Experimental results

Researchers measured Ba2ZnSb2 (Ibam, Z = 4, 200 K, diffraction) and found that its cell volume is 707.4 Å³, or 35.37 Å³ per atom.

Researchers measured Mn3PdN (Pm-3m, Z = 1, diffraction) and found that its cell volume is 63 Å³, or 12.60 Å³ per atom.

Researchers measured Dy2Ni7Sn3 (Cmce, 96 atoms per cell, 298 K, diffraction) and found that its cell volume is 1532 Å³, or 15.96 Å³ per atom.

When Ta2Sn2O7 (pyrochlore, Fd-3m, 88 atoms per cell) is measured, the cell volume is 1151 Å³, or 13.08 Å³ per atom.

When SmRhIn (P-62m, 9 atoms per cell, X-ray diffraction) is measured, the cell volume is 194.1 Å³, or 21.57 Å³ per atom.

Researchers measured CeCrS3 (Pnma, Z = 4) and found that its cell volume is 387 Å³, or 19.35 Å³ per atom.

When TlBa2CaCu2O7 (P4/mmm, Z = 1) is measured, the cell volume is 189.7 Å³, or 14.59 Å³ per atom.

Researchers measured ThMn2Si2 (ThCu2Si2 type, I4/mmm, 10 atoms per cell, 77 K) and found that its cell volume is 167 Å³, or 16.70 Å³ per atom.

Researchers measured C6H4O (C2, 88 atoms per cell, 296 K, diffraction) and found that its cell volume is 849.6 Å³, or 9.65 Å³ per atom.

When C2SeS2N2 (Pnma, Z = 4, diffraction) is measured, the cell volume is 570.3 Å³, or 20.37 Å³ per atom.

Researchers measured C (P63/mmc, 4 atoms per cell, diffraction) and found that its cell volume is 22.25 Å³, or 5.56 Å³ per atom.

When ErSb (NaCl type, Fm-3m, 8 atoms per cell) is measured, the cell volume is 227.7 Å³, or 28.46 Å³ per atom.

When Na3Hg2 (tetragonal, P42/mnm, Z = 4) is measured, the cell volume is 566.2 Å³, or 28.31 Å³ per atom.

Researchers measured Mg2SnO4 (spinel, Fd-3m, Z = 8) and found that its cell volume is 631.6 Å³, or 11.28 Å³ per atom.